Computed values

According to a learned potential, harmonic, at constant volume, on a structure that the potential relaxed and DFT didn't, Ni5V2O8F4 in P-1 (element: Ni) has a harmonic heat capacity at 298 K by a learned potential of 361 J/(mol K).
According to PET-OMAD-S (machine-learned potential), beta-GaN has a mean linear thermal expansion coefficient at 300 K of 4.117 10⁻⁶/K, a mean Grüneisen parameter at 300 K of 0.850, a heat capacity at constant pressure at 300 K of 35.92 J/(mol K) and an entropy at 298.15 K of 33.50 J/(mol K). When GaN (P63mc) is measured, the heat capacity is 35.4 J/(mol K) (single crystal, 298 K, DSC) and the standard entropy is 36.5 J/(mol K) (powder, 298 K, heat-capacity calorimetry). When GaN (hexagonal, P63mc) is measured, the linear thermal expansion coefficient is 5.59 10⁻⁶/K.
According to a learned potential, quasi-harmonic to first order, at constant pressure, on a structure that the potential relaxed and DFT didn't, rock-salt MnO in Fm-3m has a heat capacity at constant pressure at 300 K by a learned potential of 43.2 J/(mol K). Measurements on it find a heat capacity of 45.44 J/(mol K) (manganosite, 298 K).
At the GGA-PBEsol level, LiAg2Ge (lithium silver germanide) in Fm-3m shows a lowest optical phonon at the zone centre (negative if imaginary) of 96.27 cm⁻¹, a mean linear thermal expansion coefficient at 300 K of 23.43 10⁻⁶/K, a mean Grüneisen parameter at 300 K of 2.266, a heat capacity at constant pressure at 300 K of 98.76 J/(mol K) and an entropy at 298.15 K of 157.08 J/(mol K).
At the harmonic phonons (r2SCAN+U, with PBE+U's Born charges) level, gamma-LiFeO2 shows a ratio of the lowest phonon gap's upper edge to its lower (1 if there is no gap) by r2SCAN+U of 1, a zero-point energy by r2SCAN+U of 67.3 meV per atom, a vibrational entropy at 298 K by r2SCAN+U of 66.8 J/(mol K) and a harmonic heat capacity at 298 K by r2SCAN+U of 76.4 J/(mol K). As measured, LiFeO2 (cubic, Fm-3m) has a standard entropy of 75.3 J/(mol K) (298 K). As measured, LiFeO2 (phase not stated) has a heat capacity of 82.8 J/(mol K) (298 K).
At the PET-OMAD-S (machine-learned potential) level, cubic Mg2Ge (at 3 GPa) shows a lowest optical phonon at the zone centre (negative if imaginary) of 230.8 cm⁻¹, a mean linear thermal expansion coefficient at 300 K of 14.50 10⁻⁶/K, a mean Grüneisen parameter at 300 K of 1.398, a heat capacity at constant pressure at 300 K of 69.99 J/(mol K) and an entropy at 298.15 K of 86.13 J/(mol K). As measured, Mg2Ge (Fm-3m) at ambient pressure has a linear thermal expansion coefficient of 15 10⁻⁶/K (300 K, quoted from Chung et al.), a Grüneisen parameter of 1.38 (high-temperature value, thermal expansion), a heat capacity of 16.62 cal/(mol K) (298 K) and a standard entropy of 86.7 J/(mol K) (298 K).
At the self-consistent phonons (a learned potential corrected by r2SCAN+rVV10, on DFT's structure as the potential relaxed it when warm) level, AgBiSn3Te5 (silver bismuth tin telluride) in R3m (temperature: 600) shows a vibrational entropy at 600 K by SCPH in a potential corrected to r2SCAN of 681 J/(mol K) and a temperature from which it is stable by SCPH in a potential corrected to r2SCAN of 0.0 K.
At the PET-OMAD-S (machine-learned potential) level, rock-salt ZrB in Fm-3m shows a mean linear thermal expansion coefficient at 300 K of 7.523 10⁻⁶/K, a mean Grüneisen parameter at 300 K of 1.339, a heat capacity at constant pressure at 300 K of 40.06 J/(mol K) and an entropy at 298.15 K of 39.44 J/(mol K).
At the PBEsol, harmonic level, LaNi2H5 (lanthanum nickel hydride) in Cmm2 (element: H) shows a ratio of the lowest phonon gap's upper edge to its lower (1 if there is no gap) by PBEsol of 1.08, a zero-point energy by PBEsol of 141.1 meV per atom, a vibrational entropy at 298 K by PBEsol of 123.2 J/(mol K), a mean frequency of H's vibrations by PBEsol of 1125 cm⁻¹, a mean force constant of H by PBEsol of 80 N/m and a root-mean-square displacement of H along one axis at 0 K by PBEsol of 0.1305 Å.
According to GGA-PBEsol, CdZnSSe in P3m1 has an entropy at 298.15 K of 149.04 J/(mol K).
At the PET-OMAD, harmonic (on a structure that the potential relaxed and DFT didn't) level, BaRu2Sb2 (barium ruthenium antimonide) in I4/mmm (element: Sb) shows a ratio of the lowest phonon gap's upper edge to its lower (1 if there is no gap) by a learned potential of 1, a zero-point energy by a learned potential of 26.1 meV per atom, a vibrational entropy at 298 K by a learned potential of 197.5 J/(mol K), a harmonic heat capacity at 298 K by a learned potential of 119.0 J/(mol K), a mean frequency of Sb's vibrations by a learned potential of 147 cm⁻¹ and a root-mean-square displacement of Sb along one axis at 298 K by a learned potential of 0.099 Å.
At the GGA-PBEsol level, RuRh in P-3m1 shows a lowest optical phonon at the zone centre (negative if imaginary) of 116.5 cm⁻¹, a mean linear thermal expansion coefficient at 300 K of 6.481 10⁻⁶/K, a thermal expansion coefficient across the c axis at 300 K of 5.967 10⁻⁶/K, a thermal expansion coefficient along the c axis at 300 K of 7.507 10⁻⁶/K, a mean Grüneisen parameter at 300 K of 2.102 and a heat capacity at constant pressure at 300 K of 48.26 J/(mol K).